Simulation summary

| formula | space group | case | experiment | theory | remark | result |
|---|---|---|---|---|---|---|
| rhombohedral ClHSeZr | R3m, #160 | - | - | r²SCAN+rVV10 | - | absolute value of eQV_zz/h at the chlorine nucleus 2.52 MHz; highest NQR transition frequency for Cl 1.26 MHz |
| Pb5ZrTi4O15 | Cmm2 | - | - | r2SCAN meta-GGA | - | number of electrons in occupied 3d states per Ti atom 2.0; occupied Ti 3d band centre relative to the VBM -3.54 eV; number of electrons in occupied 2p states per O atom 4.9; occupied O 2p band centre relative to the VBM -2.77 eV |
| C4H20B20Te4 | P-1 | - | - | r²SCAN+rVV10 | - | stiffness coefficient c45 -3.9 GPa; stiffness coefficient c46 -2.0 GPa; stiffness coefficient c56 0.3 GPa |
| NdPt | Cmcm | - | ordered moment 2.34 μB (for Nd, give or take 0.2, at 4.2 K, by neutron diffraction, on a polycrystal) | r²SCAN+SOC | - | electronic DOS in a window of about ±0.2 eV centered on the Fermi energy 0.874 states/eV per atom; largest single-site spin moment (m_max) 2.806 μB; magnitude of the largest atomic orbital magnetic moment 0.606 μB |
| triclinic Bi₆FeNb₃O₁₈ | P1, #1 | - | - | r²SCAN+U shifted to the HSE06 gap | - | E_onset (direct absorption, α = 1/μm) 3.79 eV; calculated E_onset − Eg 0.19 eV; E_onset (direct absorption, α = 10/μm) 4.43 eV; optical absorption coefficient for vertical transitions at a wavelength of 589 nm 0.00 per μm; ideal PCE at 0.5 μm absorber thickness (direct transitions only) 0.4 % |
| BaSrMnWO6 | F-43m | - | - | r²SCAN+SOC | - | Mn orbital magnetic moment (spin quantization axis along [1 1̄ 1]) 0.012 μB; Mn orbital magnetic moment (spin quantization axis along [110]) 0.012 μB |
| Ge₀.₅₈Si₀.₄₂O₂ glass | - | - | - | r²SCAN+rVV10 | a learned potential made the glass | isochoric specific heat capacity from harmonic phonons at 500 K 0.716 J/g·K; isochoric specific heat capacity from harmonic phonons at 600 K 0.755 J/g·K |
| monoclinic Ag₄In₂Zn | C2/m, #12 | - | - | r2SCAN meta-GGA | - | stiffness coefficient c46 4.4 GPa |
| trigonal As₂MnO₆ | P3̄1m, #162 | at a temperature of 600 K | - | r²SCAN+U | - | wavenumber below which vibrational modes carry 50% of the heat current 107 cm-1; wavenumber below which vibrational modes carry 90% of the heat current 396 cm-1 |
| tetragonal AgIr₂Zn₉ | P4/mmm, #123 | - | - | r2SCAN meta-GGA | - | electronic density of states at the Fermi level N(EF) 0.27 per eV per atom |
| hexagonal MgRh₅ | P6̄2m, #189 | +2% biaxial strain in (0001), no Poisson relaxation | - | r2SCAN meta-GGA | - | min. optical phonon freq. at Γ (imag. as negative) 107.4 cm-1 |
| tetragonal FeSiTb | P4/nmm, #129 | - | - | r2SCAN meta-GGA | - | mean Bader effective charge QB of Tb 1.38 e; mean Bader effective charge QB of Fe -0.17 e; mean Bader effective charge QB of Si -1.22 e |
| orthorhombic InSbO₄ (indium antimonate) | Cmmm, #65 | - | - | r2SCAN meta-GGA | - | formation energy per atom -1.70 eV/atom |
| monolayer PbI₂/TaC(100) interface | - | - | - | r²SCAN+rVV10 | - | unrelaxed W_sep 0.360 J m⁻²; interlayer spacing at the contact 3.36 Å; WF of the contact 3.62 eV; vacuum-level shift ΔE_vac upon sheet adsorption 0.0183 eV |
| Na6CdCl8 | Fm-3m | - | - | HSE06 hybrid DFT | - | calculated electronic band gap 5.60 eV |
| monoclinic La₂PdRhZn | P2₁/m, #11 | - | - | r2SCAN meta-GGA | - | electric field gradient (EFG) Vzz at zinc nuclei -3.57 ×10²¹ V/m²; asymmetry parameter of the electric field gradient at Zn 0.15; absolute value of eQV_zz/h at the zinc nucleus 10.5 MHz; highest NQR transition frequency for Zn 3.14 MHz |
| orthorhombic AuMg₂Pd₂ | Cmc2₁, #36 | - | - | r2SCAN meta-GGA | - | real part of the dielectric constant at a wavelength of 633 nm -11; imaginary relative permittivity (2nk) at 633 nm 12 |
| triclinic F₆PtRb | P1̄, #2 | - | - | r2SCAN meta-GGA | - | Curie point Tc 20 K; T_MFA 32 K; Curie-Weiss temperature θCW 32 K; spin wave (SW) bandwidth WSW 33 meV; spin-wave stiffness 51 meV Å²; exchange stiffness 0.16 pJ/m |
| orthorhombic Ga₂Sc₇Te₂ | Imm2, #44 | - | - | r2SCAN meta-GGA | - | unscreened plasma frequency 1.33 eV; rms Fermi velocity ⟨v_F²⟩^(1/2) 1.69 ×10⁵ m/s; lowest free-carrier plasma energy 0.77 eV; largest principal plasma frequency 1.95 eV |
| Pt2Ge | P63/mmc | on the lattice of Ni2Ge | - | DFT (PBEsol) | - | electronic DOS in a window of about ±0.2 eV centered on the Fermi energy 0.409 states/eV per atom |
| tetragonal Ca₂InOY | P4/mmm, #123 | - | - | r2SCAN meta-GGA | - | compression modulus 67 GPa |
| CuGaTeSe | I212121 | Ti on Ga's site | - | the study of a defect (r²SCAN+rVV10, against HSE06's band edges) | - | defect formation energy at mid-gap under the most favorable growth conditions 1.22 eV |
| trigonal PtSe₂(0001)/hexagonal InGaO₃(0001) | - | - | - | r²SCAN+rVV10 | - | shortest distance across the interface 3.03 Å; interface dipole barrier -0.31 eV |
| trigonal Hf₂P₂Se | P3̄m1, #164 | - | - | AM05 | - | min. optical phonon freq. at Γ (imag. as negative) 61.61 cm-1 |
| Li6CoV(CO3)2(PO4)2 | Pm | - | - | r²SCAN+U | - | max. atomic-sphere spin moment ms 2.61 μB |
| La₃Pd | - | slab model of the (100) surface, t ≈ 7 Å, outermost La atoms replaced with Y | - | r2SCAN meta-GGA | - | calculated electronic band gap 0.00 eV |
| hexagonal AgLa₃S₇Si | P6₃, #173 | - | - | the study of doping limits (r²SCAN, against HSE06's band edges) | - | n-type doping limit below the CBM 0.913 eV |
| hexagonal As₄MgRu₆ | P6̄m2, #187 | substitutional Fe impurity at the Ru site (4-fold site), on 1 of 18 sublattice sites | - | r2SCAN meta-GGA | - | substitutional energy 0.86 eV |
| orthorhombic GeIn₂S₄ | Pnma, #62 | - | - | r²SCAN+SOC | The undoped crystal's own electrons and holes change the coefficient by 10 μV/K or more up to 10¹⁸ per cm³ at 900 K, and the second set's often at heavier doping and lower temperature too. Those values hang on the gap, and on giving electrons and holes the same relaxation time. r2SCAN usually makes a gap too narrow. HSE06 gives these bands a gap of 1.30 eV | intrinsic S at 600 K -446 uV/K; intrinsic S at 900 K -318 uV/K |
| monoclinic InS₆Sb₃ | P2₁/m, #11 | - | - | HSE06 hybrid DFT | - | calculated electronic band gap 1.76 eV |
| orthorhombic FeO₆PdPt₂ | Cmmm, #65 | - | - | r²SCAN+U | - | first-order pressure coefficient of the electronic gap 15.0 meV/GPa; calculated derivative of the band gap with respect to ln V -3.24 eV; calculated hydrostatic deformation potential of the lowest direct gap (dE/d ln V) -3.24 eV; logarithmic derivative of the magnetic moment with respect to volume 0.04; bulk modulus of elasticity 215 GPa |
| trigonal Ba₃CdO₉Pu₂ | P3̄m1, #164 | - | - | r2SCAN meta-GGA | - | magnetic moment per atom 0.00 μB per atom |